BLYP run on Ta2RuAl in I4/mmm finished: near-Fermi-level density of states (DOS, window half-width ≈ 0.2 eV) = 1.050 states/eV per atom, Fermi-surface average of v_F = 3.824 10⁵ m/s
rSCAN run on NbSSe, two-dimensional crystal, two layers, parallel, Se over S finished: near-Fermi-level density of states (DOS, window half-width ≈ 0.2 eV) = 0.880 states/eV per atom
r2SCAN run on delta-AuSn in P63/mmc, +3% biaxial strain in the (11-20) plane finished: near-Fermi-level density of states (DOS, window half-width ≈ 0.2 eV) = 0.330 states/eV per atom, Fermi-surface average of v_F = 11.49 10⁵ m/s, mean in-plane stress (negative in compression) = 2.634 GPa
r2SCAN+rVV10 run on Heusler LiPd2Ge finished: near-Fermi-level density of states (DOS, window half-width ≈ 0.2 eV) = 0.421 states/eV per atom, Fermi-surface average of v_F = 7.619 10⁵ m/s
PBE run on AuCu3-type YPt3, +1% biaxial strain in the (001) plane finished: near-Fermi-level density of states (DOS, window half-width ≈ 0.2 eV) = 0.735 states/eV per atom, Fermi-surface average of v_F = 3.863 10⁵ m/s, strain energy = 2.437 meV per atom, mean in-plane stress (negative in compression) = 2.175 GPa
PBE run on cubic PtNiSi (110) surface in F-43m, 9.8 Å film finished: near-Fermi-level density of states (DOS, window half-width ≈ 0.2 eV) = 0.443 states/eV per atom
PBEsol run on TiNb2 in P-3m1, on the lattice of TiW2 finished: near-Fermi-level density of states (DOS, window half-width ≈ 0.2 eV) = 1.304 states/eV per atom, Fermi-surface average of v_F = 2.939 10⁵ m/s, Voigt–Reuss–Hill shear modulus = 45.24 GPa, modulus of elasticity (Hill average) = 127.0 GPa, C11 = 273.9 GPa, C12 = 203.1 GPa
PBE run on trigonal MoIr in P-3m1 finished: near-Fermi-level density of states (DOS, window half-width ≈ 0.2 eV) = 0.826 states/eV per atom, Fermi-surface average of v_F = 4.685 10⁵ m/s
WC run on cubic Nb3Sb in Pm-3n, at 3 GPa (remark: doubtful) finished: near-Fermi-level density of states (DOS, window half-width ≈ 0.2 eV) = 0.465 states/eV per atom
PBEsol run on CsCl-type ScRu finished: near-Fermi-level density of states (DOS, window half-width ≈ 0.2 eV) = 0.896 states/eV per atom, Fermi-surface average of v_F = 5.320 10⁵ m/s, orientationally averaged unscreened plasma frequency = 7.551 eV, direction-averaged ρλ = 6.264 10⁻¹⁶ Ω m²
PBEsol run on rhombohedral Y2C in R-3m, at 1.5 GPa finished: near-Fermi-level density of states (DOS, window half-width ≈ 0.2 eV) = 0.927 states/eV per atom, Fermi-surface average of v_F = 2.304 10⁵ m/s, orientationally averaged unscreened plasma frequency = 2.711 eV, intraband plasma energy for polarisation parallel to the basal plane = 3.020 eV, bare c-axis plasma frequency ω_p,c = 1.952 eV, direction-averaged ρλ = 16.50 10⁻¹⁶ Ω m²
PBE run on rhombohedral Ca2N in R-3m, at 2 GPa finished: near-Fermi-level density of states (DOS, window half-width ≈ 0.2 eV) = 0.302 states/eV per atom, Fermi-surface average of v_F = 4.590 10⁵ m/s, orientationally averaged unscreened plasma frequency = 2.747 eV, intraband plasma energy for polarisation parallel to the basal plane = 3.281 eV, bare c-axis plasma frequency ω_p,c = 1.057 eV, direction-averaged ρλ = 30.40 10⁻¹⁶ Ω m²; vs measured: Ca2N (R-3m) at ambient pressure: plasma energy 2.78 eV (Drude-Lorentz fit to reflectivity)
BLYP run on tetragonal BaZn2P2 in I4/mmm finished: near-Fermi-level density of states (DOS, window half-width ≈ 0.2 eV) = 0.027 states/eV per atom
LDA run on tetragonal ZrS in P4/nmm finished: near-Fermi-level density of states (DOS, window half-width ≈ 0.2 eV) = 0.600 states/eV per atom, Fermi-surface average of v_F = 5.748 10⁵ m/s
PBE run on B11 TiCu, at 6 GPa finished: near-Fermi-level density of states (DOS, window half-width ≈ 0.2 eV) = 0.576 states/eV per atom, Fermi-surface average of v_F = 3.951 10⁵ m/s
PW91 run on trigonal Ru2Pt in P-3m1 finished: near-Fermi-level density of states (DOS, window half-width ≈ 0.2 eV) = 1.101 states/eV per atom, Fermi-surface average of v_F = 4.947 10⁵ m/s
revPBE run on cubic TiMo in Pm-3m finished: near-Fermi-level density of states (DOS, window half-width ≈ 0.2 eV) = 1.821 states/eV per atom, Fermi-surface average of v_F = 4.009 10⁵ m/s, orientationally averaged unscreened plasma frequency = 8.205 eV, direction-averaged ρλ = 3.738 10⁻¹⁶ Ω m²
r2SCAN run on purple plague (AuAl2), at 7.5 GPa finished: near-Fermi-level density of states (DOS, window half-width ≈ 0.2 eV) = 0.285 states/eV per atom, Fermi-surface average of v_F = 11.26 10⁵ m/s, orientationally averaged unscreened plasma frequency = 7.824 eV, direction-averaged ρλ = 9.913 10⁻¹⁶ Ω m²
PBEsol run on hexagonal TaAs in P-62m finished: near-Fermi-level density of states (DOS, window half-width ≈ 0.2 eV) = 0.363 states/eV per atom, orientationally averaged unscreened plasma frequency = 2.613 eV, intraband plasma energy for polarisation parallel to the basal plane = 2.664 eV, bare c-axis plasma frequency ω_p,c = 2.507 eV, direction-averaged ρλ = 26.23 10⁻¹⁶ Ω m², bulk resistivity × MFP, basal plane = 25.40 10⁻¹⁶ Ω m²
PBE run on cubic MoAl3 in Pm-3m finished: near-Fermi-level density of states (DOS, window half-width ≈ 0.2 eV) = 0.749 states/eV per atom, Fermi-surface average of v_F = 4.062 10⁵ m/s, spin polarization around the Fermi energy = 37.22 %, highest spin moment of any atom = 0.700 μB
r2SCAN run on tetragonal NbSiC2 in P-4m2 finished: near-Fermi-level density of states (DOS, window half-width ≈ 0.2 eV) = 0.279 states/eV per atom
rSCAN run on tetragonal TiTaWAl5 in P4/mmm finished: near-Fermi-level density of states (DOS, window half-width ≈ 0.2 eV) = 0.484 states/eV per atom
r2SCAN run on β-Sn in I41/amd, -1% biaxial strain in the (001) plane finished: near-Fermi-level density of states (DOS, window half-width ≈ 0.2 eV) = 0.431 states/eV per atom, Fermi-surface average of v_F = 13.40 10⁵ m/s, orientationally averaged unscreened plasma frequency = 9.049 eV, intraband plasma energy for polarisation parallel to the basal plane = 9.282 eV, bare c-axis plasma frequency ω_p,c = 8.564 eV, direction-averaged ρλ = 8.674 10⁻¹⁶ Ω m²
PBEsol run on hexagonal Ti2YN in P63/mmc finished: near-Fermi-level density of states (DOS, window half-width ≈ 0.2 eV) = 1.074 states/eV per atom